Formula; Space group; System; Functional; Remark; Result; expt.
ordered Ga0.5Al0.5; R-3m, #166; +3% biaxial strain in the (10-10) plane; r2SCAN+rVV10; -; density of electronic states g(E) within roughly 0.2 eV on either side of the Fermi level 0.387 states/eV per atom; -
TlAuS2; I-42d; -; r2SCAN meta-GGA; -; net magnetization 0.00 μB/atom; -
LaMg4Pd2Pt2; I4/mmm, #139; -; DFT (PBEsol); -; net magnetization 0.00 μB/atom; -
Li3Pt2Bi; P-4m2; -; DFT (PBE); -; calculated energy band gap 0.00 eV; -
CaPtSi; P2_1/c, #14; -; r2SCAN meta-GGA; -; "mass per unit volume 7.33 g/cm^3; energy above the lowest-energy combination of other phases 23 meV per atom; cohesive energy per atom 5.19 eV/atom; Fermi-level density of states 0.21 per eV per atom"; -
alpha-Mg3Sb2; -; at 4 GPa; DFT (PBEsol); -; volume strain ε_V -7.246 %; -
Sr2MnInO5; Ima2; -; r2SCAN+U; -; "max. AM spin splitting 0.16 eV; average AM spin splitting 0.013 eV; energy of the lowest non-altermagnetic order relative to the lowest altermagnetic order 3.6 meV per magnetic atom"; -
antifluorite Mg2Si; -; -; DFT (PBEsol); -; atomic volume 21.1 Å³ per atom; volume = 21.22 Å³/atom (diffraction)
Li2SrIr3; P6/mmm; -; r2SCAN meta-GGA; -; atomic volume 17.0 Å³ per atom; -
Li2HI; P4/mmm, #123; -; DFT-LDA; -; atomic volume 19.1 Å³ per atom; -
Au2(SO4)3; Cc, #9; -; r2SCAN+rVV10; -; "mass per unit volume 3.65 g/cm^3; energy above the lowest-energy combination of other phases 26 meV per atom; cohesive energy per atom 3.92 eV/atom"; -
ZrCu4Sn; F-43m, #216; -; DFT (PBE); -; net magnetization 0.00 μB/atom; -
Ni2Si5P7; Imm2, #44; -; a learned potential, quasi-harmonic to first order, on a structure that the potential relaxed and DFT didn't; -; "average linear thermal expansion coefficient at 300 K (machine-learning potential) 3.7 ppm/K; linear thermal expansivity α averaged over 300–1000 K with a machine-learned force field 4.9 ppm/K; thermodynamic Grüneisen parameter at 300 K computed with a machine-learned interatomic potential 0.64; thermal pressure coefficient at 300 K from a machine-learning potential 1.26 MPa/K; α_a(300 K) from a machine-learned interatomic potential 1.7 ppm/K; MLIP-predicted axial thermal expansion coefficient α_b at 300 K 4.1 ppm/K"; -
TaAl; P4/mmm, #123; -; r2SCAN meta-GGA; -; ΔH_f -0.28 eV/atom; TaAl (phase not stated): formation enthalpy = -19.2 kcal/mol (298 K)
Li4PdHg2Cd; R-3m, #166; -; r2SCAN meta-GGA; -; calculated energy band gap 0.00 eV; -
BaZrP2; R-3m, #166; -; HSE06 hybrid DFT; -; calculated energy band gap 0.00 eV; -
CsSc(SO4)2; P-3m1, #164; -; r2SCAN meta-GGA; -; atomic volume 17.1 Å³ per atom; -
rock-salt SnAs; Fm-3m; neutral Sn vacancy, 32-atom cell, As-rich; PET-OMat-S (machine-learned potential); -; E_f 1.13 eV; -
Tl2CuNbTe4; C2, #5; -; r2SCAN+rVV10; -; net magnetization 0.00 μB/atom; -
fluorite-type SrCl2; Fm-3m, #225; -3% uniaxial strain along [111]; GW (G₀W₀@PBE); -; calculated energy band gap 7.69 eV; unstrained SrCl2 (Fm-3m): band gap = 7.5 eV (Cl K and L2)
Cs2KAuO; Cmcm, #63; -; r2SCAN+rVV10; -; net magnetization 0.00 μB/atom; -
Ca4FeO5; I4/mmm, #139; -; r2SCAN+U; -; "mass per unit volume 3.75 g/cm^3; energy above the lowest-energy combination of other phases 45 meV per atom"; -
VGeO4; Cmmm, #65; 1 + 1 superlattice; revPBE; -; maximum atom-resolved spin moment 0.783 Bohr magnetons; -
ScBeSi2; P4/nmm, #129; -; DFT (PBE); -; incompressibility 97 GPa; -
rhombohedral BaTiO3; -; +3% uniaxial strain along [0001], other dimensions held; DFT (PBEsol); -; "E(ε) − E(0) 7.611 meV per atom; stress along the uniaxial loading direction (positive for tension) 6.445 GPa"; -
β1-Ni3Si; -; -2.4% uniaxial strain along [110]; DFT-LDA; doubtful; density of electronic states g(E) within roughly 0.2 eV on either side of the Fermi level 0.430 states/eV per atom; -
BaCu2GeSe4; P2/c, #13; -; r2SCAN meta-GGA; -; ΔH_f -0.72 eV/atom; -
ordered In0.5Ga0.5Se; -; free-standing 2D crystal, two layers, turned 180°, Se over In; PET-MAD-S 1.6+D3(BJ) (machine-learned potential); -; bilayer E_bind per unit area 0.287 J/m2; -
Th3Ru; I-42m; -; r2SCAN meta-GGA; -; "width of the energy window where the principal components of Re ε differ in sign 0.00 eV; chroma C* 3; L* 87; a* (CIE 1976 L*a*b*) 0.00; CIE 1976 colour parameter b* 3; minimum plasma frequency over polarization directions 2.04 eV"; -
NaCl-type SrS; -; -; DFT (PBE); -; calculated energy band gap 2.52 eV; band gap = 4.3 eV (face-centred cubic)
Ca2VO4; P4_2/ncm, #138; -; r2SCAN+U; -; "mass per unit volume 3.83 g/cm^3; energy above the lowest-energy combination of other phases 9 meV per atom"; -
La3TiBi5; P6_3/mcm, #193; -; r2SCAN meta-GGA; -; ΔH_f -0.94 eV/atom; -